Meep, on r2SCAN gives Heusler ScNi$_2$Sn a polarization extinction ratio (PER) of the wire grid at 365 nm of 30.5 dB and a wire-grid transmittance T at λ = 365 nm of 65 %.

r2SCAN+rVV10 predicts that Hf$_{0.58}$Al$_{0.42}$O$_{0.716}$N$_{0.716}$ glass (remark: a learned potential made the glass) has a density ρ of 7.692 g/cm3, a Young's modulus of 172.094 GPa, an average coordination number of the cations of 5.163, a bond length averaged over all bonds of 2.037 Å and an energy of formation from the elements of -2.499 eV/atom.

r²SCAN predicts that X2-Er2SiO5 (space group C2/c) (at 600 K) has a frequency below which phonons contribute 50% of κ$_L$ of 48 cm^-1 and a frequency below which phonons contribute 90% of κ$_L$ of 182 cm^-1.

r²SCAN gives cubic VMn$_2$Ru (space group F$\bar{4}$3m) a net magnetic moment μ of 0.53 Bohr magnetons per atom.

HSE06 gives monoclinic Co(VO)$_2$(PO$_4$)$_2$ (space group P2$_1$/c) a highest Co on-site moment magnitude within atom-centered spheres of 2.63 μB and a highest V on-site moment magnitude within atom-centered spheres of 0.75 μB.

HSE06 predicts that trigonal Rb$_3$NaZn$_2$H$_8$ (space group P$\bar{3}$m1) has a calculated E$_g$ of 4.96 eV.

HSE06 predicts that MnPd2PtNi4 (space group P4/mmm) has a mean density of states in a window of roughly ±0.2 eV centred on E$_F$ of 0.292 states/eV per atom, a DOS spin polarization near E$_F$ of -8.27 %, a shear modulus (VRH average) of 66.64 GPa, a VRH Young's modulus of 172.6 GPa, an elastic constant C$_{11}$ of 191.4 GPa and an elastic constant C$_{12}$ of 127.0 GPa.

r²SCAN predicts that tetragonal ScAu$_2$Al$_2$ (space group P4/nmm) has a free-carrier plasma frequency of 5.34 eV, an rms band velocity at the Fermi level of 6.53 ×10⁵ m/s, a figure of merit ρ$_{0λ}$ of 11.9 ×10⁻¹⁶ Ω m², a plasma frequency along the direction where it is lowest of 4.62 eV, a maximum plasma frequency of 5.66 eV and a resistivity × MFP along the best axis of 10.7 ×10⁻¹⁶ Ω m².

HSE06 + SOC predicts that rhombohedral HgCdTeSe (space group R3m) has a Seebeck tensor component S$_{aa}$ at 300 K without doping of -72 uV/K, a Seebeck tensor component S$_{aa}$ at 600 K without doping of -48 uV/K, a Seebeck tensor component S$_{aa}$ at 900 K without doping of -40 uV/K, a thermoelectric power of the undoped crystal parallel to the c axis at 300 K of -243 uV/K, a thermoelectric power of the undoped crystal parallel to the c axis at 600 K of -195 uV/K and a thermoelectric power of the undoped crystal parallel to the c axis at 900 K of -181 uV/K.

PET-OMat-S (machine-learned potential) predicts that Hf3NbNi2 (space group Fmm2) has a wavenumber of the lowest-lying optical phonon at the Brillouin zone centre (negative if imaginary) of 87.28 cm^-1.

r2SCAN+rVV10 gives YBiCo2Se5 (space group P4/nmm) a density ρ of 6.67 g/cm3, an energy relative to competing phases of 216 meV/atom, a cohesive energy of 4.02 eV/atom and a total density of states (TDOS) at E$_F$ of 0.32 per eV per atom.

HSE06 gives Si on Al's site next to a vacancy of La in rhombohedral LaAlO3 (space group R-3c) a binding energy for (Si$_{Al}$-V$_{La}$)$^{1-}$ formed from Si$_{Al}^{1+}$ + V$_{La}^{2-}$ (energy released on pairing) of 0.25 eV and a binding energy for (Si$_{Al}$-V$_{La}$)$^{2-}$ formed from Si$_{Al}^{1+}$ + V$_{La}^{3-}$ (energy released on pairing) of 0.34 eV.

r²SCAN gives orthorhombic VRhIr (space group Cmcm) an unscreened plasma energy of the conduction electrons of 4.89 eV, a smallest eigenvalue of the unscreened plasma frequency tensor of 3.74 eV, a lowest volume plasmon energy E$_p$ of 11.42 eV, a solar-weighted absorptance of an optically thick sample of 33 %, a T$_{lum}$ (film thickness 10 nm) of 8 % and a hyperbolic window width of 0.00 eV.

r²SCAN gives ZrNiCu (space group Cmcm) a main component V$_{zz}$ of the EFG tensor at Zr of -3.05 ×10²¹ V/m², an asymmetry parameter of the electric field gradient at Zr of 0.63, a Zr quadrupolar coupling constant C$_Q$ (absolute value) of 13.0 MHz, a highest zero-field quadrupole resonance frequency of the Zr nuclei of 3.66 MHz, a main component V$_{zz}$ of the EFG tensor at Ni of 2.61 ×10²¹ V/m² and an asymmetry parameter of the electric field gradient at Ni of 0.60.

r²SCAN gives rhombohedral BaPd$_2$PtGa$_4$ (space group R$\bar{3}$m) a D(E$_F$) of 0.32 per eV per atom.

r²SCAN predicts that orthorhombic V$_3$CP (space group Cmcm) has a modulus of rigidity (G) of 126 GPa, a Young's modulus of 321 GPa, a negative ratio of transverse to axial strain of 0.27, a density ρ of 5.81 g/cm3, a bulk modulus of 234 GPa and a universal elastic anisotropy (A$_U$) of 0.39.

r²SCAN predicts that Y3CoAu (space group C2/m) has a Fermi-level DOS projected onto Y 4d orbitals (per eV per Y atom) of 0.97, a Fermi-level DOS projected onto Co 3d orbitals (per eV per Co atom) of 0.69 and a Fermi-level DOS projected onto Au 5d orbitals (per eV per Au atom) of 0.075.

r2SCAN+rVV10 gives RbNa2Sn2Br7 (space group Imm2) a mean atomic volume of 32.8 Å³ per atom.

r2SCAN+U+rVV10 gives monoclinic Li$_2$Fe$_2$Cl$_7$ (space group C2/m) an electron effective mass m$_n$* (density of states) of 5.5 m₀, an effective density of states in the conduction band at 300 K of 3.2e+20 per cm³, a gap to the next-higher conduction band in the same spin channel of 1.04 eV, a m$_h$ of 6.1 m₀, a hole DOS effective mass of 7.5 m₀ and an effective density of states in the valence band at 300 K of 5.2e+20 per cm³.

r²SCAN gives orthorhombic Ca$_2$MoO$_4$ (space group Pbca) a mean atomic spin moment of molybdenum including its induced spin density of 1.79 μB.

r²SCAN predicts that monoclinic Ba$_2$Hg(BO$_3$)$_2$ (space group C2/c) has a B$_0$ of 27 GPa.

r²SCAN predicts that orthorhombic Zr$_4$NiGa$_3$ (space group Pmm2) (remark: metallic, and in good metals electrons carry most of the heat) has a ratio of bulk to shear moduli (K/G) of 2.07, a longitudinal sound velocity of 5.45 km s⁻¹, a transverse sound velocity of 2.96 km s⁻¹, a Debye velocity of 3.30 km s⁻¹, a Debye temperature of 370 K and a κ$_{ph}$,min of 0.90 W m-1 K-1.

evGW0@r2SCAN gives tetragonal AgGaS$_2$ ((100) in-plane biaxial strain of +1.6%) a calculated E$_g$ of 2.37 eV. As measured, unstrained AgGaS2 (I-42d) has a band gap of 2.7 eV (77 K, photoluminescence excitation).

r2SCAN+rVV10 predicts that xenotime-type NdPO$_4$ has a mean atomic volume of 13.0 Å³ per atom. In experiments on NdPO4 (P21/c), the volume is 12.14 Å³/atom (diffraction).